According to rVV10, W2Ti2S7Se (#156) (under biaxial strain of +3% in the (0001) plane) has a lowest zone-center optical phonon frequency (negative if imaginary) of 12.45 cm⁻¹.

At the HSE06 hybrid DFT level, ZnFeGeO4 (#91) shows a calculated direct gap Eg^dir of 1.70 eV.

At the r2SCAN+rVV10 level, a film of Hf(10-10) on HfSiS(001) shows a work of separation of 2.48 J m-2, a shortest nearest-neighbour distance across the interface of 2.48 Å and a work function of Hf minus that of HfSiS of -0.695 eV.

According to HSE06 + SOC, the InGaP (In content 50%)/In0.3125Al0.5Ga0.1875P heterojunction, strained to GaAs (001) has an Ec(In0.3125Al0.5Ga0.1875P) - Ec(In0.5Ga0.5P) of -0.0973 eV, an Ev(In0.5Ga0.5P) - Ev(In0.3125Al0.5Ga0.1875P) of 0.226 eV, a calculated energy gap of In0.5Ga0.5P of 1.94 eV and a calculated energy gap of In0.3125Al0.5Ga0.1875P of 2.07 eV.

According to HSE06 hybrid DFT, Zr at the La position in glassy La–Al–O (20 at.% La, 20 at.% Al and 60 at.% O) (mean value for the sites sampled) (remark: this method missed its lab check; a learned potential made the glass; only 1 of 6 sites gave a value) has a vertical charge transition level above the VBM, charge 0 to -1 of 5.49 eV and an Ec − E_vert(0→-1) of -0.12 eV.

At the r2SCAN+rVV10 level, Fm-3m Ba2MgWO6(110) on Pm-3m Na3OCl(110) shows a work of separation of 0.60 J m-2, a shortest nearest-neighbour distance across the interface of 2.21 Å and an interface dipole Δ of 0.94 eV.

According to PET-OMat-S (machine-learned potential), WCu4 (R-3m) has a C11 of 216.7 GPa, a C12 of 183.2 GPa, a C13 of 99.63 GPa, a C33 of 257.6 GPa and a C44 of 56.91 GPa.

At the a learned potential level, amorphous Si60Mg40 oxide shows a density ρ of 2.514 g/cm³, an atomic number density of 75.443 atoms/nm³ and a mean coordination number (CN) of cations of 4.279.

According to AM05, the Pt-Pd-Ni compound PtPdNi2 (#166) has an average DOS within approximately ±0.4 eV of the Fermi level of 1.548 states/eV per atom, a spin polarization P close to the Fermi level of -43.02 % and a maximum spin magnetic moment on a single atom of 0.710 Bohr magnetons.

According to r2SCAN meta-GGA, RhPd3 (I4/mmm) has a lightness (L*) of 89, an a* (CIELAB colour) of -1, a b* coordinate in CIELAB colour space of 3 and a CIE 1976 a,b chroma of 3.

According to r2SCAN+rVV10 with HSE06 band edges, Sm at the Mg position in Mg3TeSe2 (#9) (lattice site 4a (0.03 0.24 0.5), growth environment most favourable for its incorporation) (remark: further charges may be stable) has a defect formation energy of the +1 charge state for EF at the valence band edge of -1.00 eV, a defect formation energy of the 0 charge state for EF at the valence band edge of 1.65 eV and a defect formation energy of the -1 charge state for EF at the valence band edge of 5.53 eV.

According to HSE06 hybrid DFT, RuSi2 (ruthenium silicide) (#140) (constrained to the CoSi2 lattice) has a lowest zone-center optical phonon frequency (negative if imaginary) of -113.7 cm⁻¹.

At the r2SCAN+rVV10 level, TaSe2S (#63) shows an unscreened plasma energy of the conduction electrons of 3.85 eV, an unscreened plasma energy (minimum over polarisation directions) of 1.18 eV, a first (lowest) plasmon energy of 21.50 eV, a fraction of incident sunlight absorbed by an opaque specimen of 58 %, a daylight transmittance of a 10 nm film of 50 % and a width of the hyperbolic region of 0.88 eV.

At the r2SCAN meta-GGA level, Ti3CoTe (titanium cobalt telluride) (#11) shows a Drude plasma energy ħΩ_p of 2.01 eV, an RMS Fermi velocity of 2.16 ×10⁵ m/s, a product of electrical resistivity ρ and carrier mean free path λ of 27.9 ×10⁻¹⁶ Ω m², a minimum plasma frequency of 1.52 eV, a ħω_p (max) of 2.45 eV and a ρ0λ along the best axis of 19.7 ×10⁻¹⁶ Ω m².

When Ba3Lu4O9 (R3) is measured, the volume is 16.24 Å³/atom (diffraction). At the r2SCAN meta-GGA level, Ba3Lu4O9 (barium lutetium oxide) (#146) shows a cell volume per atom of 16 Å³/atom.

According to r2SCAN+U, FeAlCrO4 (iron aluminum chromium oxide) (#15) has an effective density of states in the valence band at 300 K of 5.6e+20 cm⁻³, a spacing between the uppermost valence band and the next one of like spin of 0.01 eV and an absolute energy difference between the majority- and minority-spin VBMs of 1.22 eV.

According to r2SCAN+rVV10, Tl2SnTeSe (#11) has an ε1 at 633 nm of 22 and an imaginary part of the dielectric function at 633 nm of 11.

At the r2SCAN+rVV10 level, C11H16O6 (P21) shows a heat of formation of -0.4 eV atom⁻¹.

At the r2SCAN+rVV10 with HSE06 band edges level, the Ag3PO4(110)/TiPtSn(110) heterojunction shows an Ev(Ag3PO4) - Ev(TiPtSn) of -1.19 eV and an Ec(Ag3PO4) - Ec(TiPtSn) of -0.625 eV.

According to r2SCAN meta-GGA, the (10-2) face of Ba2YCoO5 (barium yttrium cobalt oxide) (#14) (remark: with the H2O split) has a H2O adsorption energy (ΔE_ads) at a cationic metal or metalloid center of -1.58 eV.

At the DFT-LDA level, the W-Ru-Al compound WRu3Al2 (#123) (under biaxial strain of +2% in the (100) plane) shows an average DOS within approximately ±0.2 eV of the Fermi level of 0.540 states/eV per atom.

According to r2SCAN+rVV10, a film of NbRu(111) on KTaO3(110) has a shortest nearest-neighbour distance across the interface of 2.00 Å and an interface dipole Δ of 0.398 eV.

At the r2SCAN meta-GGA level, Ca2LaScS4 (calcium lanthanum scandium sulfide) (#10) shows a width of the hyperbolic region of 0.00 eV and a mean imaginary dielectric constant ε₂ due to interband transitions at wavelengths of 800 to 2500 nm of 3.5.

At the HSE06 hybrid DFT level, Pd substituting for Au in Mg2AuAg (Fm-3m) (1 in 16) (remark: doubtful) shows an energy of substitution of -0.4 eV.

At the r2SCAN meta-GGA level, Ni7Sn2SiP2 (#139) shows a reflectivity at 450 nm of 58 %, a reflectivity at 550 nm of 64 %, a reflectivity at 633 nm of 63 % and a reflectivity at 650 nm of 64 %.

According to r2SCAN meta-GGA, the Nb-Fe-Al compound Nb6FeAl (#200) has a cell volume per atom of 17 Å³/atom.

At the r2SCAN meta-GGA level, SrRh2Ge2 (I4/mmm) shows an ε2^inter(3 eV) of 14 and an ε2^inter(5 eV) of 6.0.

At the r2SCAN+U level, AgNiAuF6 (silver nickel gold fluoride) (#163) shows a K0 of 55 GPa.

According to HSE06 hybrid DFT, a Sc interstitial in zircon scandium vanadate (remark: further charges may be stable) has a 300 K emission peak width (FWHM) for capture of a VBM hole by the +2 charge state of 0.79 eV.

At the r2SCAN+rVV10 level, amorphous Si23Ag20S57 (remark: a learned potential made the glass; its conductivities tend to be high) shows a Cahill-Pohl lower limit to the thermal conductivity at 300 K of 0.49 W/mK, a κ_min (Cahill-Pohl, high-T limit) of 0.51 W/mK, a longitudinal sound velocity of 3.59 km s⁻¹ and a shear wave speed of 1.82 km s⁻¹.

At the r2SCAN meta-GGA level, TaNiB (tantalum nickel boride) (#63) shows a lightness (L*) of 78, an a* (CIELAB colour) of 0.00, a b* coordinate in CIELAB colour space of 1 and a CIE 1976 a,b chroma of 1.

At the MACE-MPA-0 (machine-learned potential) level, the Fe-Pt-Pd compound Fe2Pt3Pd7 (#12) shows a cell volume per atom of 15 Å³/atom.